Within r²SCAN, the (001) facet of Mn-Pt-Ni compound MnPt6Ni5 (P2/m, No. 10) (19.4 Å thin film) is found to have a density of states within about 0.2 eV of the Fermi energy of 0.833 states/eV per atom, a spin polarization near E_F of -52.44 % and a maximum local spin moment of 3.875 Bohr magnetons.
Within r2SCAN+D3(BJ)-ATM, the (110) facet of Nb-Ru-Al compound NbRu5Al4 (P4/mmm, No. 123) (8.6 Å thin film) is found to have a density of states within about 0.2 eV of the Fermi energy of 0.739 states/eV per atom.
Within LDA, the Mo-Cu-Rh compound Mo2CuRh (I4/mmm, No. 139) (constrained to the Mo2IrRh lattice) is found to have a density of states within about 0.2 eV of the Fermi energy of 1.307 states/eV per atom and a ⟨v_F⟩ of 2.867 10⁵ m/s.
Within AM05, V2Ru3Zn (P4/mmm) is found to have a density of states within about 0.2 eV of the Fermi energy of 0.662 states/eV per atom.
Within MS2, CaNiAgSi2 (I-4m2) is found to have a density of states within about 0.2 eV of the Fermi energy of 0.526 states/eV per atom.
As measured, TiSi2 (Fddd) has a plasma energy of 4.2 eV (optical). C54 TiSi2 (Fddd) was studied in PBEsol, where its density of states within about 0.2 eV of the Fermi energy equals 0.366 states/eV per atom, its directionally averaged bare plasma frequency equals 5.131 eV and its mean ρ_0 × λ over crystal directions equals 12.23 10⁻¹⁶ Ω m².
Within LDA, Cr6AlGe (chromium aluminum germanide) (Pm-3, No. 200) is found to have a density of states within about 0.2 eV of the Fermi energy of 0.725 states/eV per atom.
Within r2SCAN-L, the Pd-Rh-Al compound Pd2RhAl (P4/mmm, No. 123) is found to have a density of states within about 0.2 eV of the Fermi energy of 0.966 states/eV per atom and a ⟨v_F⟩ of 3.591 10⁵ m/s.
As measured, Mn3Sn (P63/mmc) at ambient pressure has an ordered moment of 3 μB (for Mn, by neutron diffraction). Within HSE12s, the Mn-Sn compound Mn3Sn (P6_3/mmc, No. 194) (at 4 GPa) is found to have a density of states within about 0.2 eV of the Fermi energy of 0.457 states/eV per atom, a spin polarization near E_F of -49.27 % and a maximum local spin moment of 3.848 Bohr magnetons.
Within PBEsol, the Ta-Al compound Ta8Al (I4/mmm, No. 139) ((001) biaxial strain, ε = -0.5%) is found to have a density of states within about 0.2 eV of the Fermi energy of 1.036 states/eV per atom, a strain energy of 0.429 meV atom⁻¹ and a mean in-plane normal stress in the tension-positive convention of -1.010 GPa.
The (010) facet of MoPt2Si2Ge (Pmc2_1, No. 26) (9.3 Å thin film) was studied in PBEsol, where its density of states within about 0.2 eV of the Fermi energy equals 0.526 states/eV per atom.
Within TPSS, BaBiSeS (R3m, No. 160) is found to have a density of states within about 0.2 eV of the Fermi energy of 0.467 states/eV per atom and a ⟨v_F⟩ of 4.056 10⁵ m/s.